[r2SCAN+rVV10] Rb2PtI6 (I4/m): energy relative to competing phases = -59 meV/atom
[HSE03] YNbO4 (P-4m2), at 6 GPa: computed Eg (direct) = 3.196 eV; vs lab value: YNbO4 (C2/c) at ambient pressure: band gap = 4.1 eV
[DFT (LDA)] rock-salt ScP: average DOS within approximately ±0.2 eV of the Fermi level = 0.133 states/eV per atom
[DFT-PBE] Bi12Pd2Ba3 (I4/mmm, no. 139): crystallographic density Dx = 9.34 g/cm3, energy relative to competing phases = 78 meV/atom, crystal binding energy relative to isolated atoms = 2.91 eV atom⁻¹, DOS at the Fermi level = 0.57 per eV per atom
[DFT-r2SCAN] NbSbS2 (P-6m2), wavelength: 633, thickness: 10: lowest principal plasma energy = 1.01 eV, R at 633 nm = 58 %, LSPR quality factor −ε′/ε″ (λ = 633 nm) = 0.18, CIELAB L* = 76, a* (CIE 1976 L*a*b*) = 5, b* value = 3
[the learned potential PET-MAD, at its own relaxed structure and not DFT's] Au7MgSb (Amm2, no. 38): volume V after geometry optimisation with a machine-learned force field = 19.31 Å^3/atom, MLIP formation energy (MLIP-relaxed structures) = -0.145 eV atom⁻¹, formation energy with respect to competing phases, with relaxations and energies from the same ML interatomic potential = 44 meV/atom
[DFT-PBEsol] TaZrB2 (P4/mmm, no. 123): average DOS within approximately ±0.2 eV of the Fermi level = 0.315 states/eV per atom, avg. Fermi velocity vF = 7.700 10⁵ m/s, GH = 132.3 GPa, Young's modulus E in the Hill approximation = 329.4 GPa, elastic stiffness constant C11 = 376.4 GPa, elastic stiffness constant C12 = 189.4 GPa
[DFT-r2SCAN] Th2AsH3 (P-3m1): crystallographic density Dx = 9.51 g/cm3, crystal binding energy relative to isolated atoms = 4.43 eV atom⁻¹, DOS at the Fermi level = 0.34 per eV per atom
[DFT-HSE06] InRbO2 (R-3m, no. 166): computed bandgap = 3.6 eV
[MACE-MPA-0+D3(BJ) (machine-learned potential)] gamma-InSe (R3m), sheet, 1 layer: cleaving energy = 0.3 J/m^2
[r2SCAN+rVV10] Cr2BiRbO8 (C2/m, no. 12): atomic volume = 17 Å^3/atom; vs lab value: Cr2BiRbO8 (Pnna): volume = 15.76 Å³/atom (293 K, diffraction)
[r2SCAN+rVV10] NaScS2O8 (P3, no. 143): energy relative to competing phases = 39 meV/atom
[DFT-r2SCAN] B2 AlRh (Pm-3m, no. 221): atomic volume = 13 Å^3/atom
[DFT-r2SCAN] La2B3N3 (P-62m): magnetic moment = 0.0 μB/atom
[HSE06@PBE] SbSI (Pnma, no. 62), ε_biax = +2% in the (001) plane: computed bandgap = 2.2 eV; vs lab value: unstrained SbSI (paraelectric, Pnma): optical gap = 1.95 eV (300 K, optical absorption edge)
[r2SCAN+rVV10] CdRbBr3 (Pnma, no. 62): enthalpy of formation = -1.5 eV atom⁻¹; vs lab value: formation enthalpy = -727 kJ/mol (by solution calorimetry)